At the r²SCAN level, Zn2GaAl6 in C2/m, no. 12 shows a Zn 3d partial density of states at the Fermi level per eV per Zn atom of 0.013, a Ga 4s partial density of states at the Fermi level per eV per Ga atom of 0.078, a Ga 4p partial density of states at the Fermi level per eV per Ga atom of 0.30 and an Al 3p partial density of states at the Fermi level per eV per Al atom of 0.27. According to r2SCAN shifted to the HSE06 gap, NaLa2AlS5 in Cmc21 has a calculated absorption threshold measured from the band-gap energy of 0.50 eV, a photon energy at which the direct absorption coefficient reaches 10 μm⁻¹ of 3.94 eV, a coefficient of direct absorption for 589 nm light of 0.00 per μm and a limiting efficiency of a 0.5-micrometre-thick solar cell based on the direct absorption spectrum of 7.4 %. According to r²SCAN, Sr2SnN2 in Cmce, no. 64 has a free-carrier plasma frequency of 0.97 eV, an rms electron group velocity at E_F of 3.83 ×10⁵ m/s, a ρλ of 224 ×10⁻¹⁶ Ω m², a ħω_p,min of 0.27 eV, a largest intraband plasma frequency of 1.52 eV and a best-axis ρλ of 97.0 ×10⁻¹⁶ Ω m². At the r²SCAN level, diffusion of Sn-site Si via Sn vacancies in rutile SnO2 (-4 charge state) (remark: this method missed its lab check) shows a migration barrier along [0 0 1] of 2.14 eV. According to HSEsol, Ta2TiSiC4 in P3m1, no. 156 (P3m1 site ordering, fraction of unlike pairs = 10%) (remark: doubtful: the average over energy may be far from the value at the Fermi level itself, and can even change the other way) has a DOS within ~0.4 eV of E_F of 0.248 states/eV per atom. According to HSE06 + spin-orbit coupling, Ge2TeSe in Pmc21 has a Seebeck coefficient along a at zero doping and T = 300 K of 64 uV/K, a Seebeck coefficient along a at zero doping and T = 600 K of 114 uV/K, a Seebeck coefficient along a at zero doping and T = 900 K of 116 uV/K, an undoped b-axis Seebeck coefficient at 600 K of 79 uV/K and an undoped b-axis Seebeck coefficient at 900 K of 89 uV/K. At the PET-OMat-S (machine-learned potential) level, TiPd2Cu in I4/mmm shows a stiffness matrix element C44 of 92.17 GPa, a Poisson's ratio (Hill) of 0.307, an isotropic aggregate V_P of 5.179 km s⁻¹, a transverse elastic wave velocity in the polycrystal of 2.734 km s⁻¹ and a Debye temperature from elastic wave velocities of 374.0 K. According to r2SCAN + spin-orbit coupling, electrons in KNaMoO2F4 in P4/nmm (remark: The electrons are so heavy that they may hop rather than move in bands, which the calculation assumes) has a largest ratio of power factor to scattering time at 300 K of 7.0 ×10¹⁰ W/(m K² s), a largest ratio of power factor to scattering time at 600 K of 5.4 ×10¹⁰ W/(m K² s) and a largest ratio of power factor to scattering time at 900 K of 4.0 ×10¹⁰ W/(m K² s). At the r²SCAN level, YMg14Cu in P-6m2 shows an enthalpy of formation of 0.0 eV per atom. At the r2SCAN+rVV10 level, C10H10Br4Cl2CuN2 in C2/c, no. 15 shows a distance to the convex hull of 201 meV per atom, an atomisation energy per atom of 4.41 eV per atom and a volumetric mass density of 2.41 g/cm3. According to AM05, Au3Co2NiO6 in C2/m, no. 12 (remark: not the ground state) has a magnetization M of 0.1 μB per atom. At the HSE06 level, Ba2Mn(PO4)2 in P21/c, no. 14 shows a calculated smallest direct band-gap energy E_g,dir of 5.30 eV. According to rev-vdW-DF2, ScTa2Sn4 in I4/mmm, no. 139 (remark: doubtful: it includes the strain energy of another functional's geometry) has an enthalpy of formation of 0.2 eV per atom. At the r²SCAN level, HfCoCu in Cmcm, no. 63 shows a zz component of the Hf electric-field-gradient tensor in its principal axis system of 11.0 ×10²¹ V/m², an electric field gradient asymmetry η at the hafnium nucleus of 0.07, a magnitude of e²qQ/h at the Hf site of 898 MHz, a highest nuclear quadrupole resonance frequency of hafnium of 192 MHz, a zz component of the Co electric-field-gradient tensor in its principal axis system of -1.15 ×10²¹ V/m² and an electric field gradient asymmetry η at the cobalt nucleus of 0.65. At the r2SCAN+rVV10 with HSE06 band edges level, Fm-3m MgO(100) on P4/ncc Sr3SiO5(101) shows a hole barrier from MgO into Sr3SiO5 of -0.29 eV and an electron barrier from Sr3SiO5 into MgO of 0.79 eV. At the HSE06 level, a Pt substitutional on Si in non-crystalline Si42.86N57.14 (at.%) (remark: this method missed its lab check in oxides; a learned potential made the glass; often inside a band) shows a standard deviation over sites of the vertical charge transition level above the VBM, charge -2 to -3 of 0.43 eV. According to HSE06, Cs3Rb4AgF8 in C2/m, no. 12 has a calculated band gap in the presence of spin-orbit coupling of 4.90 eV. At the r2SCAN+SOC level, the (11-20) face of HfZr2MoC4 in R3m, no. 160 (4.8-Å-thick slab) shows a work function Φ of 3.7 eV. According to r²SCAN, Sr2LaAu in Amm2, no. 38 has an electric field gradient asymmetry η at the lanthanum nucleus of 0.62. At the SCAN+rVV10 level, Ti2MoS5Se in Cm, no. 8 shows a DOS within ~0.2 eV of E_F of 0.430 states/eV per atom. At the PBEsol level, ScAlN2 in P4/mmm, no. 123 (+1.2% isotropic strain within the (001) plane) shows an average volume per atom of 10 Å3/atom. At the CAM-B3LYP level, monoclinic GeP (r2SCAN+rVV10 optimized structure) shows a calculated smallest direct band-gap energy E_g,dir of 3.84 eV. Experimentally, it has a band gap of 0.9 eV. At the r2SCAN+rVV10 level, C3H4N4 in P-1 shows an average electron effective mass of 6.00 m₀. At the r²SCAN level, SrRh3P3 in C2/m shows a zz component of the Sr electric-field-gradient tensor in its principal axis system of -2.38 ×10²¹ V/m², an electric field gradient asymmetry η at the strontium nucleus of 0.19, a magnitude of e²qQ/h at the Sr site of 17.5 MHz and a highest nuclear quadrupole resonance frequency of strontium of 2.91 MHz.